First-principles data

Pm-3m Cu3Au(110) on P21/m HfS3(001) was studied in r2SCAN+rVV10, where its shortest distance across equals 2.23 Å and its interface dipole equals -0.88 eV.
zinc-blende cobalt monoxide was studied in r2SCAN+U shifted to the HSE06 gap, where its refractive index at long wavelengths equals 2.06, its electronic permittivity equals 4.26, its refractive index at 589 nm equals 2.15, its onset of direct absorption at 1 per μm equals 3.29 eV, its theoretical onset above band gap equals 0.92 eV and its onset of direct absorption at 10 per μm equals 3.95 eV. In the lab, CoO (Fm-3m) shows a refractive index of 2.3 (at 589 nm) and an electronic permittivity of 5.3 (experimental column of Table I).
Within DFT-PBEsol, the (110) surface of MgTiTa [P4/nmm] (4.6 Å film) is found to have a density of states within about 0.2 eV of the Fermi level of 1.614 states/eV per atom.
Within DFT (r2SCAN), Ba2 Ir1 Sn4 Zn3 [#115] is found to have a formation energy of -0.41 eV/atom.
Within hybrid DFT (HSE06), Ca1 Co3 O12 Si4 [#1] is found to have a theoretical band gap of 4.03 eV.
O6 Sc1 Ta1 Ti1 [#102] was studied in DFT (r2SCAN), where its hole mass (in the ab plane) equals 1.9 m_e and its hole mass (along c) equals 2.5 m_e.
TiTaMn2 [P4/mmm] was studied in DFT (r2SCAN), where its mean Bader charge (Ti) equals 1.21 e, its mean Bader charge (Ta) equals 0.62 e and its mean Bader charge (Mn) equals -0.91 e.
Within DFT (r2SCAN), Mg1 Pd1 Sc4 Zn2 [#166] is found to have a mean Bader basin volume (Sc) of 12.9 Å³, a mean Bader basin volume (Mg) of 9.3 Å³, a mean Bader basin volume (Pd) of 29.6 Å³ and a mean Bader basin volume (Zn) of 31.9 Å³.
As1 Cu1 La2 S5 [#36] was studied in DFT (r2SCAN), where its formation energy equals -1.43 eV/atom.
O6 Ra5 Sr1 [#12] was studied in DFT (r2SCAN), where its nearest neighbours (Sr–O) equals 2.67 Å and its nearest neighbours (Ra–O) equals 2.77 Å.
Chevrel phase HoMo6Se8 was studied in DFT (r2SCAN), where its states at the Fermi level equals 0.50 per eV per atom.
Bi1 Cl6 Fr1 Mn1 [#149] was studied in r2SCAN+U+rVV10, where its energy above hull equals 38 meV/atom, its density equals 3.67 g/cm³ and its formation energy with spin-orbit coupling equals -1.511 eV/atom.